Computed values

crystal & space group & system & functional & result & expt. \\
\hline
Co9ZnGa2 & #123 & -4.5% biaxial strain in the (001) plane & PBEsol+DMFT & Sommerfeld coefficient γ 130.1 mJ/(mol K²) & - \\
Y2NbPt3Si4 & P-4m2 & - & r²SCAN & hull distance 65 meV atom⁻¹; crystal binding energy relative to isolated atoms 6.08 eV atom⁻¹; D(EF) 0.33 per eV per atom; Sommerfeld parameter γ from the bare DOS at EF 7.9 mJ/(mol K²); ρ 9.08 g/cm3; SOC-corrected formation energy -1.035 eV atom⁻¹ & - \\
InSn & #11 & - & r²SCAN & crystal binding energy relative to isolated atoms 2.76 eV atom⁻¹; D(EF) 0.48 per eV per atom; Sommerfeld parameter γ from the bare DOS at EF 2.26 mJ/(mol K²); ρ 7.13 g/cm3; SOC-corrected formation energy 0.066 eV atom⁻¹ & - \\
SrFeGe2 & #11 & - & r²SCAN & hull distance 121 meV atom⁻¹; crystal binding energy relative to isolated atoms 3.87 eV atom⁻¹; D(EF) 0.46 per eV per atom; Sommerfeld parameter γ from the bare DOS at EF 4.28 mJ/(mol K²); ρ 5.71 g/cm3 & - \\
FeAsS & #14 & - & r²SCAN & vibrational entropy at 50 K 1.8 J/(mol K); vibrational entropy at 100 K 11.7 J/(mol K); vibrational entropy at 200 K 39.3 J/(mol K); vibrational entropy at 298 K 62.7 J/(mol K); vibrational entropy at 600 K 110.4 J/(mol K); vibrational entropy at 1000 K 147.6 J/(mol K) & standard entropy = 68.49 J/(mol K) (298.15 K, integrated low-temperature calorimetric heat capacity) \\
CaAlO(BO3) & #37 & - & r²SCAN & vibrational entropy at 50 K 5.6 J/(mol K); vibrational entropy at 100 K 25.2 J/(mol K); vibrational entropy at 200 K 69.3 J/(mol K); vibrational entropy at 298 K 108.5 J/(mol K); vibrational entropy at 600 K 200.2 J/(mol K); vibrational entropy at 1000 K 280.0 J/(mol K) & - \\
RhPdBi4 & #123 & - & r2SCAN+rVV10 & hull distance 37 meV atom⁻¹; crystal binding energy relative to isolated atoms 3.60 eV atom⁻¹; D(EF) 0.41 per eV per atom; Sommerfeld parameter γ from the bare DOS at EF 5.88 mJ/(mol K²); ρ 11.47 g/cm3; SOC-corrected formation energy -0.122 eV atom⁻¹ & - \\
Co2MgSi & Immm & - & PBEsol+DMFT & Sommerfeld coefficient γ 4.696 mJ/(mol K²) & - \\
BaLaRuIn2 & #123 & - & r²SCAN & hull distance 79 meV atom⁻¹; crystal binding energy relative to isolated atoms 3.86 eV atom⁻¹; D(EF) 0.76 per eV per atom; Sommerfeld parameter γ from the bare DOS at EF 8.90 mJ/(mol K²); ρ 6.66 g/cm3 & - \\
insizwaite (PtBi2) & - & - & GGA-PBEsol & lowest optical-branch frequency at the BZ center (negative for an imaginary mode) 41.50 cm⁻¹; mean coefficient of linear thermal expansion at T = 300 K 10.40 10⁻⁶/K; mean Gruneisen parameter ⟨γ⟩ (300 K) 1.848; heat capacity at constant pressure (300 K) 75.30 J/(mol K); S_298.15 139.44 J/(mol K) & PtBi2 (α): linear thermal expansion coefficient = 11 10⁻⁶/K (293 K) \\
Ti4RuBi2 & #140 & - & r²SCAN & hull distance 84 meV atom⁻¹; crystal binding energy relative to isolated atoms 4.57 eV atom⁻¹; D(EF) 0.47 per eV per atom; Sommerfeld parameter γ from the bare DOS at EF 7.70 mJ/(mol K²); ρ 8.19 g/cm3; SOC-corrected formation energy -0.314 eV atom⁻¹ & - \\
orthorhombic SiSe2 & #72 & - & r2SCAN+rVV10 & vibrational entropy at 50 K 19.2 J/(mol K); vibrational entropy at 100 K 42.3 J/(mol K); vibrational entropy at 200 K 77.1 J/(mol K); vibrational entropy at 298 K 102.3 J/(mol K); vibrational entropy at 600 K 150.9 J/(mol K); vibrational entropy at 1000 K 188.4 J/(mol K) & SiSe2 (phase not stated): standard entropy = 94.2 J/(mol K) (298 K) \\
VRh5Ga4 & #65 & - & r²SCAN & hull distance 23 meV atom⁻¹; crystal binding energy relative to isolated atoms 4.98 eV atom⁻¹; D(EF) 0.42 per eV per atom; Sommerfeld parameter γ from the bare DOS at EF 9.9 mJ/(mol K²); ρ 10.32 g/cm3 & - \\
LaNi2Al3 & P6/mmm & double counting: fixed, bands: r2scan, kelvin: 600 & r2SCAN+DMFT at 600 K with a fixed double counting & smaller of the magnetic-ion shares of the valence and conduction band edge states in DMFT, taken as 0 when no gap exists or a wide band sets it 0.00 %; electronic heat capacity coefficient by DMFT 8.88 mJ/(mol K²) & - \\
Ga2Sn3 & #139 & - & r²SCAN & hull distance 230 meV atom⁻¹; crystal binding energy relative to isolated atoms 2.86 eV atom⁻¹; D(EF) 0.45 per eV per atom; Sommerfeld parameter γ from the bare DOS at EF 5.35 mJ/(mol K²); ρ 6.95 g/cm3; SOC-corrected formation energy 0.234 eV atom⁻¹ & - \\
Zr6VGa2 & P-62m & (10-10) surface, 6.5 Å film & PBEsol+DMFT & Sommerfeld coefficient γ 32.670 mJ/(mol K²) & - \\
Ti4C3O & R-3m & - & r²SCAN & hull distance 31 meV atom⁻¹; crystal binding energy relative to isolated atoms 7.02 eV atom⁻¹; D(EF) 0.35 per eV per atom; Sommerfeld parameter γ from the bare DOS at EF 6.72 mJ/(mol K²); ρ 5.00 g/cm3 & - \\
PbMg15Ta8N24 & #1 & - & a learned potential, harmonic, on a structure that the potential relaxed and DFT didn't & upper-to-lower edge frequency ratio of the lowest phonon band gap (machine-learning potential, 1 if no gap) 1.03; vibrational zero-point energy calculated with a machine learning force field 74.0 meV atom⁻¹; vibrational entropy at 298 K from a machine-learning potential 850 J/(mol K) & - \\
VPb & P213 & - & PBEsol+DMFT & Sommerfeld coefficient γ 8.886 mJ/(mol K²) & - \\
BaMgPd2 & #166 & - & r²SCAN & hull distance 72 meV atom⁻¹; crystal binding energy relative to isolated atoms 3.57 eV atom⁻¹; D(EF) 0.38 per eV per atom; Sommerfeld parameter γ from the bare DOS at EF 3.64 mJ/(mol K²); ρ 6.18 g/cm3 & - \\
MgTa2O5 & #36 & - & PET-MAD, harmonic, at constant volume, on a structure that the potential relaxed and DFT didn't & harmonic vibrational heat capacity at T = 298 K using a machine-learning force field (MLFF) 149.6 J/(mol K) & - \\
orthorhombic CaNbO3 & - & - & r²SCAN & heat capacity per unit mass at 300 K 0.571 J/(g K); Cel 1.0 J/(mol K) & - \\
TiBr2Cl & Ama2 & - & PBEsol+DMFT & Sommerfeld coefficient γ 16.176 mJ/(mol K²) & - \\
Sc5Pd4Ga & #123 & - & r²SCAN & hull distance 2 meV atom⁻¹; crystal binding energy relative to isolated atoms 4.80 eV atom⁻¹; D(EF) 0.60 per eV per atom; Sommerfeld parameter γ from the bare DOS at EF 14.2 mJ/(mol K²); ρ 6.63 g/cm3 & - \\
BaZn2Ga2 & #139 & - & r²SCAN & hull distance 20 meV atom⁻¹; crystal binding energy relative to isolated atoms 2.52 eV atom⁻¹; D(EF) 0.39 per eV per atom; Sommerfeld parameter γ from the bare DOS at EF 4.55 mJ/(mol K²); ρ 6.18 g/cm3 & - \\
Ti2Cr4Si3C3 & #15 & - & r²SCAN & hull distance 86 meV atom⁻¹; crystal binding energy relative to isolated atoms 5.40 eV atom⁻¹; D(EF) 0.46 per eV per atom; Sommerfeld parameter γ from the bare DOS at EF 13.2 mJ/(mol K²); ρ 5.25 g/cm3 & - \\
Y2Ni3Si5 & Ibam & - & r2SCAN, harmonic & phonon entropy at 298 K calculated with r2SCAN 246 J/(mol K); max. phonon frequency at q = 0 (r2SCAN, without NAC) 415 cm⁻¹; frequency of the most unstable phonon mode from r2SCAN (negative, or 0 if all modes are stable) 0 cm⁻¹; lowest Γ-point optical phonon frequency (r2SCAN, negative if imaginary) 108 cm⁻¹; r2SCAN phonon frequency averaged over all modes 245 cm⁻¹; phonon zero-point energy computed with the r2SCAN functional 45.6 meV atom⁻¹ & - \\
Ni8RuTe8 & #225 & - & r²SCAN & hull distance 0.0 meV atom⁻¹; crystal binding energy relative to isolated atoms 3.85 eV atom⁻¹; D(EF) 0.67 per eV per atom; Sommerfeld parameter γ from the bare DOS at EF 27.0 mJ/(mol K²); ρ 7.68 g/cm3; SOC-corrected formation energy -0.209 eV atom⁻¹ & - \\
Ce2USe3S3 & #189 & - & r²SCAN & hull distance 43 meV atom⁻¹; crystal binding energy relative to isolated atoms 5.21 eV atom⁻¹; D(EF) 1.07 per eV per atom; Sommerfeld parameter γ from the bare DOS at EF 22.77 mJ/(mol K²); ρ 7.02 g/cm3; SOC-corrected formation energy -1.907 eV atom⁻¹ & - \\
MnTi(SO4)3 & #161 & - & r2SCAN+U & heat capacity at constant volume (50 K) 51 J/(mol K); heat capacity at constant volume (100 K) 121 J/(mol K); heat capacity at constant volume (200 K) 212 J/(mol K); heat capacity at constant volume (298 K) 272 J/(mol K); heat capacity at constant volume (600 K) 360 J/(mol K); heat capacity at constant volume (1000 K) 398 J/(mol K) & - \\
CaMg2SbAs & #156 & - & r2SCAN+rVV10 & vibrational entropy at 50 K 15.5 J/(mol K); vibrational entropy at 100 K 53.5 J/(mol K); vibrational entropy at 200 K 119.0 J/(mol K); vibrational entropy at 298 K 164.0 J/(mol K); vibrational entropy at 600 K 248.0 J/(mol K); vibrational entropy at 1000 K 311.0 J/(mol K) & - \\
Rh5Ni4 & I4/mmm & (001) surface, 7.3 Å film & PBEsol+DMFT & Sommerfeld coefficient γ 85.410 mJ/(mol K²) & - \\